Simulation summary

With MACE-MPA-0 (machine-learned potential), we obtain for Al$_{7}$NP$_{6}$ [R3m, no. 160] an energy of formation of -0.62 eV/atom.

With r2SCAN meta-GGA, we obtain for TiRhIrIn [F-43m] a reflectance (450 nm) of 51 %, a reflectance (550 nm) of 45 %, a reflectance (633 nm) of 50 % and a reflectance (650 nm) of 51 %.

Calculations on TiCoSi [P21/m] with r2SCAN meta-GGA yield a mean Bader charge (Ti) of 1.42 e, a mean Bader charge (Co) of -0.75 e and a mean Bader charge (Si) of -0.66 e.

Calculations on ZrRhSb [F-43m] with HSE06 hybrid DFT yield a calculated band gap of 1.54 eV.

Measurements on CsInTe2 (C2/c) find a volume of 42.56 Å³/atom (293 K, diffraction). With r2SCANh, we obtain for CsInTe$_{2}$ [C2/c, no. 15] a volume of 44.2 Å³/atom.

With r2SCAN+rVV10, we obtain for amorphous Si42Al34Mg24 oxide (remark: a learned potential made the glass) a harmonic heat capacity (100 K) of 0.264 J/(g K), a harmonic heat capacity (150 K) of 0.433 J/(g K), a harmonic heat capacity (200 K) of 0.576 J/(g K), a harmonic heat capacity (250 K) of 0.692 J/(g K), a harmonic heat capacity (300 K) of 0.786 J/(g K) and a harmonic heat capacity (400 K) of 0.922 J/(g K).

With r2SCAN+rVV10, we obtain for KBa$_{5}$Sc$_{4}$Sn$_{4}$ [P4/mmm, no. 123] an energy of formation of -0.60 eV/atom.

With r2SCAN+rVV10, we obtain for orthorhombic SiS$_{2}$ [Ibam, no. 72] a highest mode slope of 4.5 cm-1/GPa, a highest mode Gruneisen parameter of 0.09, a least Gruneisen parameter of modes from 50 cm-1 of -0.2 and a bulk modulus of 12 GPa.